First-principles data

We ran r2SCAN+rVV10 on amorphous 66.7Ta2O5–33.3TiO2 (mol%) (remark: a learned potential made the glass) and found that its density is 6.83 g/cm³.

We ran vdW-DF-C09 on 15R-ZnS (space group R3m) (+0.75% uniaxial strain along [0001]) and found that its electron effective mass is 0.16 m_e. In experiments on unstrained ZnS (hexagonal (C6v)), the electron mass is 0.28 m_e (single crystal).

When LiLa2RuO6 (space group C2/m, #12) (-3.6% equibiaxial strain in (001)) is calculated with PBEsol, the volume is 11.3 Å³/atom. Experimentally, unstrained LiLa2RuO6 (P21/c) has a volume of 12.20 Å³/atom (diffraction).

We ran r2SCAN+rVV10 with HSE06 band edges on Fd-3m YPt2(110) on Cmcm InBr(010) (remark: this method failed a lab check: a barrier's change between two metals on one substrate) and found that its electron barrier is 0.79 eV and its hole barrier is 0.52 eV.

When ordered AgBr0.5I0.5 (space group P4/mmm, #123) is calculated with r²SCAN, the bulk modulus is 43 GPa.

We ran r2SCAN with HSE06 band edges on a fluorine dopant on an oxygen site in Y3IrO6 (space group R-3, #148) (18f site at (0.04, 0.21, 0.4)) and found that its zero phonon line (electron capture at charge 0) is 1.97 eV and its classical barrier to nonradiative capture (electron capture at charge 0) is 0.03 eV.

We ran r2SCAN + spin-orbit coupling on electrons in the conduction band of alpha-NbO2 (remark: The undoped crystal's own electrons and holes change the coefficient by 10 μV/K or more up to 10¹⁹ per cm³ at 600 K and up to 10²⁰ at 900 K, and the second set's often at heavier doping and lower temperature too. Those values hang on the gap, and on giving electrons and holes the same relaxation time. r2SCAN usually makes a gap too narrow. HSE06 gives these bands a gap of 1.49 eV) and found that its Seebeck coefficient at 300 K (doping 1e+18 per cm³) is -717 μV/K, its Seebeck coefficient at 300 K (doping 1e+19 per cm³) is -518 μV/K, its Seebeck coefficient at 300 K (doping 1e+20 per cm³) is -322 μV/K and its Seebeck coefficient at 300 K (doping 1e+21 per cm³) is -140 μV/K.

When MgYNO (space group Pmc21) is calculated with r2SCAN+D3(BJ)-ATM, the volume is 14.3 Å³/atom.

We ran r2SCAN+U on LiMnF5 (space group Pmmn, #59) and found that its hole mass (along a) is 5.5 m_e, its hole mass (along b) is 5.7 m_e and its hole mass (along c) is 16 m_e.

When RbPaH2Cl8 (space group P-1, #2) is calculated with r2SCAN+rVV10, the distance to the next valence band is 0.03 eV.

We ran r2SCAN+U on Li3Fe2HP4O14 (space group P-1, #2) and found that its electron density of states mass is 11 m_e, its effective density of conduction states at 300 K is 9.4e+20 per cm³, its distance to the next conduction band of its spin is 0.00 eV, its hole density of states mass is 25 m_e, its effective density of valence states at 300 K is 3.1e+21 per cm³ and its distance to the next valence band of its spin is 0.00 eV.

We ran r²SCAN on ordered W0.375Mo0.625 (space group Amm2, #38) and found that its states at the Fermi level is 0.44 per eV per atom.